At the PBE level, trigonal ordered Hg<sub>0.25</sub>Zn<sub>0.75</sub>S in P3m1, #156 (+1.5% (0001) biaxial strain, out-of-plane dimension fixed) (remark: doubtful) shows a static permittivity of 12.4.

At the r2SCANh level, Mg3ZnS4 in P-43m shows a theoretical least direct gap of 4.21 eV, a density of 2.53 g/cm³ and an energy above competing phases of 35 meV/atom.

Measurements on unstrained CaIr2 (C15, Fd-3m) find a band gap of 0 eV (a metal, no gap). At the PBE level, C15 CaIr<sub>2</sub> in Fd-3m, #227 (fixed YIr<sub>2</sub> cell) shows a theoretical band gap of 0.00 eV.

According to PBEsol, tetragonal TiTaRuAl in P4mm, #99 has an energy of formation of -0.32 eV per atom.

At the r2SCAN level, W2MoC3 in P-6m2 shows a volume of 10.4 Å³ per atom.

At the PBE level, Zr6VSiC2 in Fm-3m shows a net moment of 0.28 μB per atom.

At the PBEsol, harmonic level, trigonal NaVMoO<sub>6</sub> in P3, #143 shows a lowest optical phonon at Γ (negative if imaginary) by PBEsol of 146 cm⁻¹, a highest phonon at Γ without the LO shift by PBEsol of 859 cm⁻¹, a lowest phonon among the waves that double the cell (negative if imaginary) by PBEsol of 46 cm⁻¹, a most imaginary phonon (negative, or 0 if there is none) by PBEsol of 0 cm⁻¹, a top of the phonon spectrum by PBEsol of 879 cm⁻¹ and a mean phonon frequency by PBEsol of 384 cm⁻¹.

As measured, YCu (Pm-3m) has a C44 of 32.3 GPa (300 K, experiment quoted from Morris et al. 2004) and a Poisson's ratio of 0.3 (from measured elastic constants). At the PBE level, YCu in Pm-3m shows an elastic constant C44 of 36.49 GPa, a Drude plasma energy (mean over directions) of 5.063 eV, a resistivity times mean free path, ρλ (mean over directions) of 11.56 10⁻¹⁶ Ω m², a Poisson's ratio (Hill average) of 0.284, a longitudinal speed of sound in a polycrystal of 4.409 km/s and a transverse speed of sound in a polycrystal of 2.420 km/s.